Al1 Ca1 H1 Si1 (P3m1, trigonal) was studied in PBEsol, where its volume equals 16.7 Å3/atom. Within RPBE, Er1 Ge3 Ni1(131) surface (Cmmm, orthorhombic) is found to have a ΔE_H (RPBE) of -0.04 eV, a *CH3 adsorption energy ΔE from RPBE of 0.77 eV and an energy of adsorption of H minus that of CH3 using the Hammer–Hansen–Nørskov revised PBE (RPBE) functional of -0.81 eV. Within PBEsol, In1 N3 Sc2 (I4/mmm, tetragonal) is found to have a lowest zone-center optical phonon frequency (negative if imaginary) of 133.3 cm^-1, a Tr(κL)/3 at room temperature of 16.02 W/m-K, a lattice contribution to the thermal conductivity normal to the c axis at room temperature of 18.32 W/m-K and an isotropic average of the lattice thermal conductivity tensor at room temperature in the absence of isotopic disorder of 16.04 W/m-K. Within PBEsol, a (0001) film of Au2 Ga2 In1 (around 13 Å in thickness, indices relative to the ordered structure's axes, outermost Ga exchanged for Ge) is found to have an average nearest-neighbour interatomic distance of 2.617 Å, a vertical height h between the lowest and highest atoms of 10.60 Å and a separation between a replacement atom and the closest atom in the rest of the thin film of 2.523 Å. Ca2PdO3 (Immm) (on the lattice of Sr2PdO3) was studied in PBEsol, where its average nearest-neighbour interatomic distance equals 2.149 Å and its ⟨d⟩ from the Ca site to its 7 NNs equals 2.600 Å. Within PBEsol, Ag1 Pt1 (P-6m2, hexagonal) is found to have a twice the first moment of the Eliashberg function α²F(ω) of 45 meV² and a logarithmically averaged phonon energy ħω_log of 13.7 meV. Within r²SCAN, B2 C1 La1 Rh2 (I4/mmm, tetragonal) is found to have a density of 8.07 g/cc, a signed distance to the hull of all other phases (positive above) of -19 meV atom⁻¹, a cohesion energy of 6.45 eV per atom and a DOS at the Fermi level of 0.33 per eV per atom. Al2 As2 In1 Sb1 (I-4m2, tetragonal) was studied in PBEsol, where its density equals 4.567 g/cc, its average nearest-neighbour interatomic distance equals 2.543 Å, its lattice parameter a equals 4.224 Å, its unit-cell parameter c equals 17.95 Å and its ⟨d⟩ from the As site to its 4 NNs equals 2.564 Å. Pt1 Sr1 (Fm-3m, cubic) was studied in r²SCAN, where its density equals 8.20 g/cc, its signed distance to the hull of all other phases (positive above) equals 216 meV atom⁻¹ and its cohesion energy equals 4.42 eV per atom. In the lab, SrF2 (Fm-3m) shows a highest zone-centre phonon of 383 cm⁻¹ (fluorite, 300 K). cubic SrF2 (Fm-3m, cubic) was studied in PBEsol (remark: without LO-TO splitting), where its highest Γ-point phonon frequency equals 283 cm^-1. TiN on nitride planes Al·Al·Al·Al·Al·Al·Al·Al·Al·Ga on GaN at −2.2% strain, In in channel plane 4 was studied in LDA (remark: planes in order from the GaN), where its sheet density equals 19.3 10¹²/cm², its minimum intralayer buckling δ_min of the nitride planes equals 0.58 Å, its depth of the 2DEG in the channel equals 7.77 Å and its subband splitting ΔE equals 1.18 eV. Measurements on BN (hexagonal (h-BN), P63/mmc) find a smallest direct gap of 6.4 eV (film, 300 K, photocurrent spectroscopy). cubic BN was studied in HSE06, where its theoretical minimum direct energy gap equals 10.54 eV.